Calculated properties

crystal	space group	method	result	experiment
orthorhombic CsTl5Bi2	Immm, orthorhombic	r²SCAN+rVV10	thallium 6s density of states at the Fermi energy per eV per thallium atom 0.081; thallium 6p density of states at the Fermi energy per eV per thallium atom 0.29; bismuth 6s density of states at the Fermi energy per eV per bismuth atom 0.029; bismuth 6p density of states at the Fermi energy per eV per bismuth atom 0.59	-
monoclinic CaAlNbO5	C2/c, monoclinic	HSE06	computed energy band gap 4.8 eV	-
Si0.28125Ge0.71875/Si heterojunction on Si0.21875Ge0.78125(001)	-	HSE06 + spin-orbit coupling	conduction-band offset (Si minus Si0.28125Ge0.71875) -0.659 eV; valence-band offset (Si0.28125Ge0.71875 minus Si) 0.371 eV; computed band gap of Si0.28125Ge0.71875 0.898 eV; computed band gap of Si 0.610 eV	-
quartz-type GeO2	-	HSE06	average volume per atom 14 Å3/atom	volume 13.54 Å³/atom (298 K, diffraction)